Calculations on orthorhombic Th₂CuAgAsPO₂ (No. 25) (m/n superlattice, m = 1, n = 1) with OFR2 yield a volume of 16.7 Å^3/atom.
Calculations on monoclinic La₃Pd₄In₇ intermetallic (No. 12) with r2SCAN yield a per-atom electron population of the occupied In(5s) states of 1.1, a centre of gravity of the occupied In 5s states with respect to the Fermi energy of -5.72 eV, a per-atom electron population of the occupied In(5p) states of 2.0 and a centre of gravity of the occupied In 5p states with respect to the Fermi energy of -2.70 eV.
Calculations on monoclinic gallium chromium fluoride (GaCrF₄) (No. 15) with r2SCAN+U yield a compression modulus of 39 GPa.
Calculations on MgHfPtZn (F-43m) (at 10 GPa) with r2SCAN (remark: without LO-TO splitting) yield an ω_max(Γ) of 301 cm⁻¹.
With OFR2, we obtain for tetragonal indium gallium germanide (InGa₂Ge) (No. 123) a volume of 19.8 Å^3/atom.
With PBEsol, we obtain for monoclinic lithium barium calcium phosphide (Li₂BaCaP₂) (No. 12) a volume of 21.3 Å^3/atom.
With r2SCAN, we obtain for L12 ThIn₃ a main component Vzz of the EFG tensor at Th of 0.00 ×10²¹ V/m², a main component Vzz of the EFG tensor at In of 14.6 ×10²¹ V/m², an EFG asymmetry (In) of 0.00, an absolute value of eQV_zz/h at the indium nucleus of 272 MHz and a highest-frequency In NQR line of 45.3 MHz.
Calculations on C54 TiSi2 (Fddd) with r2SCAN yield a plasma frequency ωp of 5.3 eV, an rms Fermi velocity of 0.65 ×10⁶ m/s, a D(EF) including both spins of 0.36 per eV per atom, an EPC constant λ of 0.30, an electron–phonon transport coupling constant λtr of 0.31 and a phonon energy at 50% of the integrated transport EPC strength λtr of 32 meV. Experimentally, it has a plasma energy of 4.2 eV (Drude fit to optical constants).